| Formula | Space group | Case | Method | Remark | Result | observed |
|---|---|---|---|---|---|---|
| LiBeN | P21/c | - | r²SCAN+rVV10 | - | mean atomic volume 8.3 Å^3/atom | volume 8.58 Å³/atom (diffraction) |
| cubic HgCsBr3 | Pm-3m, No. 221 | on the lattice of CsCdBr3 | DFT-PBE | - | theoretical band gap 0.00 eV | unstrained HgCsBr3 (trigonal noncentrosymmetric, P32): band gap 3.0 eV (powder, UV-vis diffuse reflectance) |
| cubic TaTiBa2O6 | Fm-3m, No. 225 | double counting: following, kelvin: 600 | PBEsol+DMFT at 600 K, paramagnetic | - | DMFT gap in the paramagnetic phase 0.0 eV; correlation-induced mass enhancement calculated with DMFT 1.9; Sommerfeld parameter γ per f.u. in dynamical mean-field theory (DMFT) 14.0 mJ/(mol K²); maximum persistent local moment μ_loc (one Cartesian component, paramagnetic DMFT) 0.5 μB; maximum instantaneous local moment along a single axis (DMFT) 1.31 μB | - |
| H2CdO2 | P-3m1 | +2% biaxial strain in the (0001) plane | PBE+D3(BJ) | - | stiffness matrix element C33 50.92 GPa; stiffness matrix element C44 17.98 GPa; strain energy Es 3.303 meV per atom; average in-plane stress (tensile positive) 2.767 GPa; VRH Poisson's ratio 0.277 | - |
| monoclinic SmBiP2O8 | P21, No. 4 | - | DFT (r2SCAN) | without LO-TO splitting | top zone-centre optical mode 1088 cm^-1 | - |
| monoclinic PtMn4 | C2/m, No. 12 | - | DFT (r2SCAN) | - | largest site-resolved magnetic moment 3.84 μB; magnetization 0.00 T; absolute value of the spin polarization at EF 0.0 %; energy of the lowest non-ferromagnetic order relative to the ferromagnetic state -260 meV per magnetic atom | - |
| cubic AgPdNa | F-43m, No. 216 | - | DFT (r2SCAN) | - | D_calc 6.13 g/cm3; energy relative to competing phases 363 meV per atom; cohesive energy 2.48 eV per atom; density of states at the Fermi energy 0.30 per eV per atom | - |
| rhombohedral LuTlF6 | R-3, No. 148 | - | DFT (r2SCAN) | - | high-frequency dielectric constant 2.32; wavenumber of the lowest optical phonon at the Γ point 91 cm^-1; wavenumber of the highest vibrational mode at the Brillouin zone center with TO–LO splitting 568 cm^-1 | - |